Computed values

* Li$_2$BeS$_2$ in #115: PBE ρ$_{calc}$ 1.97 g/cc, E$_{compound}$ − E$_{competing}$ phases 184 meV atom⁻¹, energy of cohesion 3.67 eV per atom
* Sc$_2$GaN$_3$ in #139: PBEsol bulk modulus K 211 GPa
* Hf$_2$Ti$_4$C$_3$N$_3$ in #8: r2SCAN unit-cell parameter a 16.05 angstrom, unit-cell edge length b 3.115 angstrom, c 5.393 angstrom, β (conventional cell) 109.6 °
* LiMgPdBi in #216: r2SCAN total magnetic moment per atom 0.0 μB/atom
* Mo2F7 in Cmcm: r²SCAN+U ρ$_{calc}$ 4.13 g/cc, E$_{compound}$ − E$_{competing}$ phases 58 meV atom⁻¹
* α-strontium cyanamide in #62: G0W0 with the Bethe-Salpeter equation (from r²SCAN) (remark: estimated for the indirect exciton, with the direct one at 5.31 eV) theoretical optical band gap (G0W0-BSE) 4.69 eV
* Ta$_4$NiH$_5$ in #119: r2SCAN total magnetic moment per atom 0.0 μB/atom
* zirconia in #152: PBEsol static ε$_r$ 5; vs experiment: ZrO2 (phase not stated): static permittivity = 25 (gate dielectric)
* NaLuO$_2$ in #166, temperature: 300: Boltzmann equation in PET-MAD (on a structure that the potential relaxed and DFT didn't) phonon MFP at 50% of cumulative κ$_L$ at 300 K from the Boltzmann transport equation with an MLIP 35.2 nm
* IrSb in P63/mmc: r2SCAN formation enthalpy -0.2 eV per atom
* CaCo$_2$O$_4$ in #10, non-spin-polarized: r²SCAN+U ρ$_{calc}$ 4.96 g/cc
* CsSbO$_2$ in #81: r2SCAN total magnetic moment per atom 0.0 μB/atom
* InB$_3$P$_4$ in #115: GFN1-xTB (tight binding) softest optical mode frequency at q = 0 (negative if unstable) -82.47 cm⁻¹
* barium monogermanide in #63: PBE N(E) within ~0.2 eV of E$_F$ 0.307 states/eV per atom
* SrCu$_2$P$_4$ in #139: PBE formation enthalpy -0.4 eV per atom
* Ca2Pb5Si in P4/mmm: PBEsol average volume per atom 27 Å3/atom
* BiSbTe3 in R3m, sheet, 1 layer: r²SCAN+rVV10 cleavage energy E$_{cl}$ 0.3 J/m2
* half-Heusler ZrRhSb: r2SCAN static ε$_r$ 22
* Fe$_6$Si$_2$P in #189: r2SCAN ρ$_{calc}$ 6.89 g/cc, energy of cohesion 4.79 eV per atom, DOS(E$_F$) 0.49 per eV per atom
* TlNiCl3 in P63/mmc: HSE06 theoretical E$_g$^dir 4.29 eV
* HgZn$_2$S$_2$Te in #156: Stillinger-Weber (force field) softest optical mode frequency at q = 0 (negative if unstable) 55.25 cm⁻¹
* Cr2S3 in Immm: r²SCAN+rVV10 formation enthalpy -1.0 eV per atom; vs experiment: Cr2S3 (phase not stated): formation enthalpy = -110 kcal/mol (298 K)
* SrHgSbH in #129: r2SCAN ρ$_{calc}$ 7.36 g/cc, DOS(E$_F$) 0.16 per eV per atom
* InSiHS in P-3m1: r²SCAN+rVV10 ρ$_{calc}$ 3.42 g/cc, E$_{compound}$ − E$_{competing}$ phases 36 meV atom⁻¹, energy of cohesion 3.54 eV per atom
* Ca$_4$Hf$_5$N$_8$ in #164: r²SCAN+rVV10, for the best-conducting or the mean polarisation E$_{pl}$ of the lowest plasmon mode (best-conducting or average polarization) 2.05 eV
* 6H-ZnS in P63mc, started as P63mc (form 2): HSE06@PBE theoretical direct band gap 3.172 eV; vs experiment: band gap = 3.84 eV (6H)
* Y3Pd4 in R-3, Au substituting for Pd (site 2 of 3), 12.5% Au: PBEsol N(E) within ~0.4 eV of E$_F$ 0.565 states/eV per atom
* Zr$_2$CuH in #119: r2SCAN average volume per atom 15 Å3/atom
* yttrium oxide in #167: r2SCAN average volume per atom 15 Å3/atom; vs experiment: Y2O3 (Ia-3): volume = 14.81 Å³/atom (diffraction)
* AgIn in #187: PBE+D3(BJ) (remark: without LO-TO splitting) maximum zone-center phonon frequency (no LO-TO splitting) 162 cm⁻¹
* Ga$_2$AlAs$_3$ in #119, keeping the Ga$_2$AlP$_3$ lattice: PBEsol softest optical mode frequency at q = 0 (negative if unstable) 58.47 cm⁻¹
* SrGaSiH in #156: PBEsol Voigt–Reuss–Hill shear modulus 45.31 GPa, Young's modulus E in the Hill approximation 106.9 GPa, elastic modulus C$_{11}$ 154.5 GPa, elastic modulus C$_{12}$ 35.96 GPa, elastic modulus C$_{13}$ 24.43 GPa